| Crystal | Symmetry | System | Theory | Remark | Result | expt. |
|---|---|---|---|---|---|---|
| CaAu2Sn2 | P2_1/m, monoclinic | at the lattice parameters of BaAu2Sn2 | GGA-PBEsol | without LO-TO splitting | ω_max(Γ) 157 cm⁻¹ | - |
| K3Na3PuI8 | R-3m | - | r2SCAN+U | - | absolute value of the nuclear quadrupole coupling constant of sodium 0.145 MHz; highest Na NQR frequency 0.074 MHz | - |
| Nb3Ru4Cu | I4/mmm, tetragonal | - | r²SCAN | - | interband imaginary permittivity ε″ at 3 eV 35; interband imaginary permittivity ε″ at 5 eV 14 | - |
| Ba2NiH5 | I4mm, tetragonal | - | PBEsol+DMFT at 600 K with a fixed double counting, paramagnetic | - | band gap of the paramagnetic state from DMFT 0.0 eV; maximum DMFT instantaneous local moment √⟨m_z²⟩ 0.97 μB; largest long-lived local moment along one axis in paramagnetic DMFT 0.43 μB | - |
| FeAu4 | I4/mmm, tetragonal | - | r²SCAN | - | interband imaginary permittivity ε″ at 0.5 eV 42; interband imaginary permittivity ε″ at 0.75 eV 36; interband imaginary permittivity ε″ at 1 eV 26; interband imaginary permittivity ε″ at 1.25 eV 21; interband imaginary permittivity ε″ at 1.5 eV 13; interband imaginary permittivity ε″ at 2 eV 9.7 | - |
| IrNi3Cu2 | P-3m1 | - | HSE | - | density of states within about 0.4 eV of the Fermi energy 0.292 states/eV per atom; spin polarisation of the electronic states near the Fermi level -42.59 %; maximum local spin moment 1.176 μB | - |
| cubic antiperovskite Ca3GeO | Pm-3m, cubic | - | HSE | - | bulk modulus B0 63 GPa | - |
| barium zinc oxide | Pna2_1, orthorhombic | - | r²SCAN | - | ∂Eg/∂p 27.0 meV/GPa; calculated derivative of the band gap with respect to ln V -2.21 eV; calculated direct band gap deformation potential ∂Eg,dir/∂ln V -1.75 eV; K 81.8 GPa | - |
| bismuth tungsten oxide | Pca2_1, orthorhombic | - | r2SCAN0 | - | calculated bandgap energy 4.48 eV | - |
| Mg6Te5Se | C2/m, monoclinic | - | DFT-LDA | doubtful: it includes the strain energy of another functional's geometry | formation energy -0.90 eV atom⁻¹ | - |
| Rb3Re2NCl10 | I4/mmm, tetragonal | - | r2SCAN+rVV10 | - | distance to the convex hull 10 meV per atom; E_coh 3.76 eV atom⁻¹; ρ_calc 3.81 g/cm³; ΔEf with SOC -1.476 eV atom⁻¹ | - |
| Mo2RhCo | I4/mmm, tetragonal | - | DFT-LDA | doubtful: it includes the strain energy of another functional's geometry | formation energy -0.10 eV atom⁻¹ | - |
| Co2AgZn9 | P4/mmm, tetragonal | - | r2SCAN + spin-orbit coupling | - | orbital moment per Co atom (M ∥ c) 0.077 μB; orbital moment per Ag atom (M ∥ c) 0.001 μB; cobalt orbital moment m_orb for S ∥ a 0.072 μB; silver orbital moment m_orb for S ∥ a 0.003 μB | - |
| RbVS2O8 | C2/m | - | HSE | - | calculated bandgap energy 2.80 eV | - |
| Mn4Al3Si | P4/mmm, tetragonal | +2.25% equibiaxial strain in (001) | MACE-MPA-0 (machine-learned potential) | - | frequency of the lowest Γ-point optical mode (negative values denote imaginary frequencies) 106.4 cm⁻¹ | - |
| Y2In3Sn | Pmm2, orthorhombic | - | r²SCAN | - | bulk modulus B0 62 GPa | - |
| Np2AsON | P3m1, trigonal | - | r²SCAN | - | Np-site μ_spin magnitude (incl. SOC) 2.52 μB; As-site μ_spin magnitude (incl. SOC) 0.17 μB; N-site μ_spin magnitude (incl. SOC) 0.18 μB; total spin magnetic moment with spin-orbit coupling 5.71 μB per formula unit | - |
| SrFeSn3 | I4mm | - | GGA-PBEsol | - | volume per atom 24.3 Å3/atom | - |
| L12 ErPt3 | - | - | r2SCAN+D3 | - | formation energy -1.16 eV atom⁻¹ | formation enthalpy -374.4 kJ/mol, or -0.9701 eV/atom (powder, direct synthesis calorimetry) |
| tetrasodium uranyl tricarbonate | Cc, monoclinic | - | r²SCAN | - | static dielectric constant κ 6.9 | - |
| C10H8Cl2MnN2 | Pban, orthorhombic | - | r2SCAN+rVV10 | - | absolute value of the nuclear quadrupole coupling constant of manganese 32.1 MHz; highest Mn NQR frequency 9.60 MHz; zz component of the Cl electric-field-gradient tensor in its principal axis system -5.42 ×10²¹ V/m²; Cl quadrupolar asymmetry parameter ηQ 0.11; absolute value of the nuclear quadrupole coupling constant of chlorine 10.7 MHz; highest Cl NQR frequency 5.37 MHz | - |
| Na3SbS4 | I-43m | electrons | HSE06 + spin-orbit coupling | - | peak relaxation-time-normalized power factor at 300 K with S at least 100 μV K⁻¹ in absolute value 5.5 ×10¹⁰ W/(m K² s) | - |
| CaMgCu2Ge2 | P-3m1, trigonal | - | r²SCAN | - | product of resistivity and electron mean free path along the least favourable axis 17.2 ×10⁻¹⁶ Ω m² | - |
| lithium niobite | R3m, rhombohedral | absolute temperature 300 K | r²SCAN | - | a-axis lattice thermal conductivity of a single 100 nm grain 20 W m⁻¹ K⁻¹; lattice thermal conductivity κL of an individual 100 nm crystallite along the b axis 20 W m⁻¹ K⁻¹; intragrain lattice thermal conductivity along c for a grain size of 100 nm 4.4 W m⁻¹ K⁻¹ | - |